{"compound": "monoclinic CHLiO2", "space_group": "C2/c, monoclinic", "method": "HSE06", "theoretical band gap [eV]": 6.88}
{"compound": "rhombohedral K2MnU3O12", "space_group": "R-3m, rhombohedral", "method": "r2SCAN+U", "theoretical band gap [eV]": 2.01}
{"compound": "rhombohedral YMg2Ti3S8", "space_group": "R-3m, rhombohedral", "method": "r2SCAN", "theoretical band gap [eV]": 0.20}
{"compound": "chalcopyrite AgAlTe2", "method": "DD-r2SCANH with spin-orbit coupling", "theoretical band gap [eV]": 2.19, "measured": "band gap 2.27 eV (300 K, room-temperature measurement quoted from Tell et al.)"}
{"compound": "TiNb2Zn6", "space_group": "P6/mmm", "method": "r2SCAN", "theoretical band gap [eV]": 0.00}
{"compound": "tetragonal Rb2TlVOF5", "space_group": "I4mm, tetragonal", "method": "HSE06", "theoretical band gap [eV]": 4.21}
{"compound": "C18H6Mg3O12", "space_group": "R-3", "method": "HSE06", "theoretical band gap [eV]": 4.33}
{"compound": "monoclinic Co2AuTa4Se12", "space_group": "C2/m, monoclinic", "method": "r2SCAN+rVV10", "theoretical band gap [eV]": 0.00}
{"compound": "cubic Ca6PbO8", "space_group": "Fm-3m, cubic", "method": "HSE06", "theoretical band gap [eV]": 3.46}
{"compound": "orthorhombic Zr4N3O", "space_group": "Cmmm, orthorhombic", "method": "HSE06", "theoretical band gap [eV]": 0.00}
{"compound": "rhombohedral RbAc6P5Te2", "space_group": "R-3m, rhombohedral", "method": "HSE06", "theoretical band gap [eV]": 0.77}
{"compound": "trigonal Ra3Fe2AmO9", "space_group": "P-3m1, trigonal", "method": "HSE06", "theoretical band gap [eV]": 1.88}
{"compound": "orthorhombic AlBiTe", "space_group": "Pnma, orthorhombic", "method": "HSE06", "theoretical band gap [eV]": 1.53}
{"compound": "tetragonal ordered Mg0.5Cd0.5Se", "space_group": "P-4m2, tetragonal", "system": "on the lattice of MgCdS2", "method": "vdW-DF-cx", "theoretical band gap [eV]": 1.70}
{"compound": "monoclinic Li3Zn3Ti6O16", "space_group": "P2_1, monoclinic", "method": "HSE06", "theoretical band gap [eV]": 1.56}
{"compound": "tetragonal Rb4Ca3Cl10", "space_group": "I4/mmm, tetragonal", "method": "HSE06", "theoretical band gap [eV]": 6.34}